Computed values

- monoclinic La$_2$PaPuN$_6$ (P2$_1$/c): r²SCAN nearest neighbours (Pu–N) 2.04 Å, nearest neighbours (Pa–N) 2.21 Å, nearest neighbours (La–N) 2.50 Å
- monoclinic TlSnBrF$_2$ (P2$_1$/m): r²SCAN+rVV10 energy above hull 33 meV/atom, cohesive energy 3.63 eV/atom, density 6.10 g/cm³, formation energy with spin-orbit coupling -1.775 eV/atom
- SrGa4O7 (C2/c), holes: r²SCAN + spin-orbit coupling Seebeck coefficient at 900 K (doping 1e+18 per cm³) 739 μV/K, Seebeck coefficient at 900 K (doping 1e+19 per cm³) 541 μV/K, Seebeck coefficient at 900 K (doping 1e+20 per cm³) 341 μV/K, Seebeck coefficient at 900 K (doping 1e+21 per cm³) 132 μV/K
- monoclinic LaCu$_3$P$_2$ (C2/m): r²SCAN reflectance (450 nm) 47 %, reflectance (550 nm) 45 %, reflectance (633 nm) 46 %, reflectance (650 nm) 46 %
- orthorhombic Zn$_{11}$In$_3$ (Immm): r²SCAN states at the Fermi level per eV per atom of its element (Zn 3d) 0.008, states at the Fermi level per eV per atom of its element (In 5s) 0.096, states at the Fermi level per eV per atom of its element (In 5p) 0.44
- monoclinic Rb$_3$LaAc$_2$S$_6$ (C2/m): r²SCAN+rVV10 electron effective mass 0.63 electron masses
- hexagonal SnNbS$_2$ (P6$_3$/mmc): r²SCAN+rVV10 formation energy -1.01 eV per atom
- Cs3Fe2Cl9 (P-3m1): r²SCAN+U+rVV10 Neel temperature 100 K, mean field temperature 218 K, Curie Weiss temperature -278 K, magnon bandwidth 21 meV, fastest magnon speed 9.0 km/s, slowest magnon speed 5.8 km/s; vs measured: Cs3Fe2Cl9 (P63/mmc): Néel temperature = 5.4 K (roughly, by neutron diffraction, on a powder)
- triclinic C$_7$H$_{14}$Cl$_2$N$_4$O$_2$Zn (P$\bar{1}$): r²SCAN+rVV10 elastic constant (C44) 6.6 GPa, elastic constant (C55) 6.1 GPa, elastic constant (C66) 4.9 GPa, elastic constant (C14) -0.4 GPa, elastic constant (C15) -3.6 GPa, elastic constant (C16) 5.0 GPa
- C10H8N6Se2Zn (Cmce), (130) surface, ending in H over HSe, 2 C (out of C4H2N), N, C, CH (out of C4H2N), H, N, Zn, HSe, C3HN (out of C4H2N), N, C, N, C3H2N (out of C4H2N), Se (out of HSe), H, N, Zn, N and HSe, from the bulk band edges: r²SCAN+rVV10 surface ionization energy 5.95 eV
- Ca2MgAuN (P4/mmm): r²SCAN mean Bader basin volume (Ca) 13.6 Å³, mean Bader basin volume (Mg) 7.6 Å³, mean Bader basin volume (Au) 43.7 Å³, mean Bader basin volume (N) 20.6 Å³
- monoclinic Ca$_3$NiGe$_3$ (C2/m): r²SCAN field gradient Vzz (Ni) 2.76 ×10²¹ V/m², field gradient's asymmetry (Ni) 0.05, quadrupole coupling size (Ni) 10.8 MHz, highest NQR line (Ni) 5.41 MHz
- 211 MAX phase V$_2$AlC, single tantalum impurity atom: r²SCAN (remark: it replaces V) heat of solution at saturation 0.26 eV, change of volume 4.4 Å³ per solute atom
- orthorhombic RhTaMoO$_7$ (P2$_1$2$_1$2): r²SCAN+rVV10 volume 11.2 Å³ per atom
- rhombohedral Sr$_2$Rh$_3$Zn (R$\bar{3}$m): r²SCAN mean Bader charge (Sr) 1.26 e, mean Bader charge (Rh) -0.85 e, mean Bader charge (Zn) 0.03 e
- BaAl5 (P6/mmm): r²SCAN interband ε2 (0.5 eV) 77, interband ε2 (0.75 eV) 72, interband ε2 (1 eV) 47, interband ε2 (1.25 eV) 27, interband ε2 (1.5 eV) 24, interband ε2 (2 eV) 27
- TiNbMo2N4 (P-6m2): PBEsol bulk modulus 344 GPa
- orthorhombic NaCuHfTeSe$_2$ (Cmcm): r²SCAN mean Bader basin volume (Na) 10.2 Å³, mean Bader basin volume (Cu) 14.2 Å³, mean Bader basin volume (Hf) 13.8 Å³, mean Bader basin volume (Te) 37.7 Å³, mean Bader basin volume (Se) 33.9 Å³
- tetragonal Cs$_2$RbHg$_2$Br$_7$ (I4/mmm): r²SCAN + spin-orbit coupling valence spin splitting 0.00 meV, valence spin splitting coefficient α 0.00 eV Å, conduction spin splitting 0.00 meV, conduction spin splitting coefficient α 0.00 eV Å
- Mn3ZnC2 (P63/mmc): r²SCAN resistivity times mean free path along worst axis 22.6 ×10⁻¹⁶ Ω m², spin polarisation of current 36 %
- MgTiTa (P4/nmm): r²SCAN absorption of a small sphere in water (400 to 700 nm) 15 μm²/μm³, absorption of a small sphere in water (700 to 1350 nm) 3.6 μm²/μm³
- hexagonal PuF$_3$ (P6$_3$/mmc): r²SCAN electron density of states mass 17 m_e, effective density of conduction states at 300 K 1.7e+21 per cm³, distance to the next conduction band of its spin 0.00 eV, distance to the conduction bottom of the other spin 1.73 eV, hole mass 46 m_e, hole density of states mass 28 m_e
- (100) monoclinic FeNbO$_4$ surface (C2/m), O-terminated, with Nb beneath, from the bulk band edges: r²SCAN+U surface electron affinity 6.77 eV
- tetragonal Fe$_2$CoPt (I4/mmm): r²SCAN states at Fermi level with spin-orbit coupling 0.66 per eV per atom, cohesive energy with spin-orbit coupling 4.92 eV/atom